Simulation summary

CoCl3 (C2/m); DD-RSH-CAM; computed direct band gap: 4.415 eV; median optical transition energy: 8.350 eV
HgIn4As4Se (R3m), on the lattice of HgIn4As4S; HSE06; computed direct band gap: 0.387 eV
Cs2KRbAu2P2 (#6), under 8 GPa; GW (G0W0 from r2SCAN); computed direct band gap: 1.367 eV
Zn2Hg2SSe3 (#156); ωB97X; computed direct band gap: 5.098 eV
GaPOS3 (#1), +2.4% [001] uniaxial strain, lateral dimensions fixed; HSE06; computed direct band gap: 4.233 eV
spinel zinc gallate (#227), +0.8% axial strain in the [001] direction; RS-DDH; computed direct band gap: 5.114 eV
Cd3Hg2ZnTe6 (Cm), +3% biaxial strain in the (001) plane, other dimensions held; r2SCAN; computed direct band gap: 0.348 eV
barium bismuth oxide BaBi2O6 (#162); mTASK; computed direct band gap: 2.628 eV; vs experiment: optical gap = 2.6 eV (diffuse reflectance)
Mg2Zn4Se5Te (Cm), +2% biaxial strain in the (100) plane, other dimensions held; LDA; computed direct band gap: 0.774 eV
GaAlS2Se (Cm), -1.2% uniaxial strain along [010]; GW (G0W0 from HSE06); computed direct band gap: 3.613 eV
silver bismuth gallium sulfide Ag2BiGaS4 (#82), same cell size and shape as Ag2BiGaSe4; RS-DDH+SOC; computed direct band gap: 1.998 eV
B4PAs2Sb (#25), +1% biaxial (100) strain at constant perpendicular cell length; HSE06; computed direct band gap: 1.374 eV
ScBiO2I2 (#99), same cell size and shape as YBiO2I2; DD-r2SCANH; computed direct band gap: 3.372 eV
alpha-vanadium pentoxide; HISS; computed direct band gap: 4.431 eV; directional harmonic mean hole mass ⟨1/m_h*⟩⁻¹: 2.392 m₀; vs experiment: smallest direct gap = 2.3 eV (powder, diffuse reflectance)
TiSi3C4 (#156), +2.4% [1-100] uniaxial strain, lateral dimensions fixed; TASK; computed direct band gap: 1.983 eV
Ga2Al5Sb7 (R3m); HSE06; computed direct band gap: 1.292 eV; directional harmonic mean hole mass ⟨1/m_h*⟩⁻¹: 0.166 m₀
GaAl2B2N5 (#44); LDA; computed direct band gap: 2.874 eV
InAlN2 (Pmc21), -2.4% biaxial strain in the (010) plane, other dimensions held; HSE06; computed direct band gap: 2.744 eV; vs experiment: Al0.5In0.5N (alloy, wurtzite, P63mc): optical gap = 2.56 eV (film, sputtered on sapphire, degenerate n-type 10^20-10^21 cm-3, Burstein-Moss shifted)
magnesium cadmium selenide MgCd3Se4 (#215); PBEsol; computed direct band gap: 0.972 eV
K2Li4Ac2BiSb3 (Cm); PBEsol; computed direct band gap: 0.660 eV
gallium aluminum nitride GaAlN2 (#8), +2.25% [100] uniaxial strain, lateral dimensions fixed; r2SCAN; computed direct band gap: 3.281 eV
strontium magnesium tin oxide SrMgSn2O6 (#146), same cell size and shape as MgCdSn2O6; MS1; computed direct band gap: 3.234 eV
lead molybdenum tungsten oxide Pb2MoWO8 (#82), same cell size and shape as Ba2MoWO8; HSE06; computed direct band gap: 4.678 eV; directional harmonic mean hole mass ⟨1/m_h*⟩⁻¹: 1.642 m₀
potassium cadmium tin sulfide K2CdSnS4 (#5), +0.8% axial strain in the [010] direction; RS-DDH; computed direct band gap: 3.584 eV